DFT results

We ran HSEsol on orthorhombic Cu2SiS3 (space group Cmc21) and found that its calculated smallest direct gap is 2.68 eV, its density ρ is 4.03 g/cc and its energy relative to competing phases is -36 meV atom⁻¹. Experimentally, it has a density of 3.81 g/cm³ (high-temperature form). Experimentally, Cu2SiS3 (Cc) has a band gap of 2.56 eV (powder).
When fluorite-type SrCl2 is calculated with HSE06@PBE, the calculated E_gap is 6.71 eV. As measured, it has a band gap of 7.5 eV.
We ran r2SCAN on tetragonal LiCa2AuO4 (space group P4/mmm) and found that its density ρ is 5.87 g/cc, its energy relative to competing phases is 37 meV atom⁻¹ and its cohesion energy is 4.67 eV/atom.
We ran r2SCAN on hexagonal Hf2InB2 (space group P-6m2) and found that its calculated E_gap is 0.00 eV.